{"compound": "ScIn(AsO₄)₂", "space_group": "I-4m2, no. 119", "method": "r2SCAN", "theoretical E_g [eV]": 3.7}
{"compound": "Na₃FeSc₂Ir₂O₉", "space_group": "P-6m2, no. 187", "method": "HSE06", "theoretical E_g [eV]": 0.9}
{"compound": "Sr₃In₂(SeO₃)₆", "space_group": "R-3c, no. 167", "method": "HSE06", "theoretical E_g [eV]": 5.3}
{"compound": "LaOH", "space_group": "F-43m, no. 216", "method": "HSE06", "theoretical E_g [eV]": 4.8}
{"compound": "intermetallic Sc₂Ni₃Ga", "space_group": "P6₃/mmc, no. 194", "method": "PBEsol", "theoretical E_g [eV]": 0.0}
{"compound": "Nd₂HfS₅ (neodymium hafnium sulfide)", "space_group": "Pnma, no. 62", "method": "HSE06", "remark": "4f levels left out", "theoretical E_g [eV]": 1.8}
{"compound": "TiTaIr2", "space_group": "Pm", "system": "on the lattice of ZrTaIr2", "method": "r2SCAN", "theoretical E_g [eV]": 0.0}
{"compound": "GaCl2I", "space_group": "C2/m", "system": "at 6 GPa", "method": "HSE06+D3", "theoretical E_g [eV]": 4.1}
{"compound": "intermetallic Y₃ZrRh₄", "space_group": "P4/mmm, no. 123", "system": "(001) in-plane biaxial strain of +2%", "method": "SCAN", "theoretical E_g [eV]": 0.0}
{"compound": "NpI₃ (neptunium iodide)", "space_group": "Cmcm, no. 63", "method": "HSE06", "theoretical E_g [eV]": 2.6}
{"compound": "Cs₂Zn₅Te₆ (cesium zinc telluride)", "space_group": "P-4m2, no. 115", "method": "HSE06", "theoretical E_g [eV]": 1.7}
{"compound": "AgAlB₄ (silver aluminum boride)", "space_group": "Immm, no. 71", "method": "HSE06", "theoretical E_g [eV]": 0.0}
{"compound": "LaZn₂GaGe (lanthanum zinc gallium germanide)", "space_group": "Imm2, no. 44", "system": "(010) facet, 8.6 Å thick film", "method": "HSE06", "theoretical E_g [eV]": 0.0}
{"compound": "TmAgTe2", "space_group": "P3m1", "method": "HSE06", "remark": "4f levels left out", "theoretical E_g [eV]": 1.8}
{"compound": "LiHgI₃ (lithium mercury iodide)", "space_group": "C2/m, no. 12", "method": "HSE06+D3(BJ)", "theoretical E_g [eV]": 2.6}
{"compound": "BePuF₅ (beryllium plutonium fluoride)", "space_group": "C2/c, no. 15", "method": "HSE06", "theoretical E_g [eV]": 3.9}
{"compound": "Fr₄TlCl₅ (francium thallium chloride)", "space_group": "I4, no. 79", "method": "HSE06", "theoretical E_g [eV]": 5.1}
{"compound": "K3AgSe2", "space_group": "R-3c", "method": "r²SCAN+rVV10", "theoretical E_g [eV]": 2.4}
{"compound": "chalcopyrite LiInSe2", "space_group": "I-42d", "method": "HSE06", "theoretical E_g [eV]": 2.6, "expt.": "LiInSe2 (Pna21): band gap 2.85 eV"}
{"compound": "orthorhombic SnSe", "space_group": "Pnma, no. 62", "method": "G0W0 with spin-orbit coupling", "theoretical E_g [eV]": 1.3, "expt.": "band gap 0.9 eV (approximate)"}
{"compound": "Mg2Ir3Zn", "space_group": "P63/mmc", "method": "r2SCAN", "theoretical E_g [eV]": 0.0}
{"compound": "intermetallic Y₃ScMg₂", "space_group": "P4/mmm, no. 123", "method": "r2SCAN", "theoretical E_g [eV]": 0.0}
{"compound": "Si₂PoSe₃", "space_group": "Cm, no. 8", "method": "HSE06", "theoretical E_g [eV]": 1.8}
{"compound": "scheelite-type BaMoO₄", "space_group": "I4₁/a, no. 88", "system": "geometry optimized with r2SCAN", "method": "CAM-B3LYP", "theoretical E_g [eV]": 8.8, "expt.": "band gap 4.43 eV (Urbach fit of absorption edge)"}
{"compound": "Tl₄InBr₅ (thallium indium bromide)", "space_group": "I4/m, no. 87", "method": "LDA", "theoretical E_g [eV]": 1.8}
{"compound": "In₃AsSe₂S", "space_group": "Pmn2₁, no. 31", "method": "HSE06", "theoretical E_g [eV]": 1.0}
{"compound": "La3Pd6Al2", "space_group": "Im-3m", "method": "r2SCAN", "theoretical E_g [eV]": 0.0}
{"compound": "K₃La₂PrS₆ (potassium lanthanum praseodymium sulfide)", "space_group": "C2/m, no. 12", "method": "HSE06", "remark": "4f levels left out", "theoretical E_g [eV]": 3.4}
{"compound": "In2Al3P3Sb2", "space_group": "R3m", "method": "HSE06", "theoretical E_g [eV]": 0.5}
{"compound": "Cs₄P₂Se₉", "space_group": "C2/c, no. 15", "method": "HSE06", "theoretical E_g [eV]": 2.4}
{"compound": "CsDyCdSe3", "space_group": "Cmcm", "system": "on the r2SCAN+rVV10 structure", "method": "DD-RSH-CAM", "remark": "4f levels left out", "theoretical E_g [eV]": 3.7, "expt.": "band gap 2.57 eV (single crystal, (010) face)"}
{"compound": "η-AuSn₄", "space_group": "Ccce, no. 68", "system": "+1.2% [100] uniaxial strain", "method": "MS-B86bl", "theoretical E_g [eV]": 0.0}